First-principles data

Q: What does PBEsol give for Al6Rh4NbTa in No. 139?
A: The polycrystalline longitudinal sound velocity is 6.196 km/s, the S-wave velocity of the polycrystalline material is 3.412 km/s and the θ_D from elastic constants is 467.6 K.

Task: estimate the r²SCAN+U result for Ca2AgNi2V2O12As in No. 142.
Answer: modulus of rigidity 54 GPa and Young's modulus E 141 GPa

When unstrained GaTaO4 (P2/c) is measured, the band gap is 4.61 eV (powder, diffuse reflectance).
Task: estimate the r²SCANh result for wolframite-type gallium tantalate in No. 13 (+3% biaxial strain in the (001) plane).
Answer: theoretical band gap 4.91 eV

Q: What does r²SCAN+rVV10 give for Ga2Ba3Se6 in No. 15?
A: The ⟨q_Bader⟩(Ba) is 1.48 e, the ⟨q_Bader⟩(Ga) is 1.06 e and the ⟨q_Bader⟩(Se) is -1.09 e.

Q: What does r2SCAN give for Pd5Ti3 in No. 123?
A: The titanium 3d occupation number per atom is 2.7, the mean energy of the filled titanium 3d states measured from the Fermi level is -2.26 eV, the palladium 4d occupation number per atom is 9.2 and the mean energy of the filled palladium 4d states measured from the Fermi level is -3.55 eV.

Q: What does r2SCAN give for a (310) slab of TaHf4N5 in No. 87?
A: The surface energy σ is 1.58 J/m².

Q: What does r²SCAN+U give for SmMnO3 in Pnma (at 600 K)?
A: The phononic part of the thermal conductivity for heat flow along the crystallographic a axis is 2.9 W m-1 K-1, the κ_ph ∥ b is 4.0 W m-1 K-1 and the lattice thermal conductivity along the c axis is 3.2 W m-1 K-1.

Q: What does MACE-MPA-0 (machine-learned potential) give for Ru5TiSi4 in No. 123?
A: The frequency of the lowest Γ-point optical mode (negative values denote imaginary frequencies) is 66.85 cm⁻¹.

Q: What does r²SCAN+rVV10 give for 1T-platinum diselenide in No. 164 (at 600 K)?
A: The phononic part of the thermal conductivity for heat flow along the crystallographic a axis is 26 W m-1 K-1, the κ_ph ∥ b is 26 W m-1 K-1 and the lattice thermal conductivity along the c axis is 1.4 W m-1 K-1.

Task: estimate the r2SCAN result for Mn6RuPt in P4/mmm.
Answer: interband ε_2 at 3 eV 15 and interband ε_2 at 5 eV 8.6

Q: What does r2SCAN give for IrZr2 in No. 140?
A: The zirconium 4d occupation number per atom is 3.0, the mean energy of the filled zirconium 4d states measured from the Fermi level is -2.06 eV, the iridium 5d occupation number per atom is 7.9 and the mean energy of the filled iridium 5d states measured from the Fermi level is -3.46 eV.

Q: What does r2SCAN give for a (10-10) slab of NiSc3Y3Te2 in No. 189 (Y termination above Te)?
A: The WF is 3.04 eV.

Q: What does HSE06+SOC give for hole carriers in BiLaS3 in No. 11?
A: The thermoelectric power (TEP) at 900 K with doping of 1e+18 per cubic centimetre is 686 uV/K, the thermoelectric power (TEP) at 900 K with doping of 1e+19 per cubic centimetre is 492 uV/K, the thermoelectric power (TEP) at 900 K with doping of 1e+20 per cubic centimetre is 295 uV/K and the thermoelectric power (TEP) at 900 K with doping of 1e+21 per cubic centimetre is 104 uV/K.

Task: estimate the r2SCAN result for V3ZnO8 in No. 1.
Answer: net magnetization 0.085 T

Task: estimate the HSE06+BSE result for LiMnO4 in Cmcm.
Answer: binding energy E_b of the lowest-energy direct exciton 2.445 eV

Q: What does r2SCAN give for Pt5Pd5Sr2 in No. 47?
A: The width of the photon-energy range with hyperbolic dispersion is 0.00 eV and the mean ε2 over 800–2500 nm (interband only, no Drude term) is 39.

Task: estimate the the study of adsorption in HSE06+D4 (starting from r²SCAN's structures) result for a (11-20) slab of ZnHgSeS in No. 160.
Answer: HSE06+D4 adsorption energy of hydrogen 0.86 eV

Task: estimate the r²SCAN+U result for Cu2(OH)3Cl in Pnma.
Answer: Weiss constant θ -69 K

Q: What does r2SCAN give for AgPt2Mo in No. 123?
A: The DOS(E_F) (with SOC) is 0.56 per eV per atom.

Task: estimate the HSE06 result for F at the O position (FO) in two-layer pseudowollastonite (calcium metasilicate) (site 8f at 0.23 0.4 0.39).
Answer: trap level E_t − E_v (+/-) 5.03 eV and trap depth E_c − E_t (+/-) 1.52 eV

Task: estimate the r2SCAN result for the (221) surface of Y2MgGe2 in P4/mbm.
Answer: WF 3.61 eV

Q: What does PET-OMAD-S (machine-learned potential) give for In5As4Sb in R3m (at 2 GPa)?
A: The frequency of the lowest Γ-point optical mode (negative values denote imaginary frequencies) is 25.44 cm⁻¹.

Q: What does r²SCAN+rVV10 give for a (100) slab of GaNiRuV in No. 119 (7.6 Å film)?
A: The WF is 4.81 eV.

Task: estimate the r2SCAN result for Ir5BeGa4 in P4/mmm.
Answer: real relative permittivity (n² − k²) at 633 nm 2.1 and imaginary part of the relative permittivity at 633 nm 16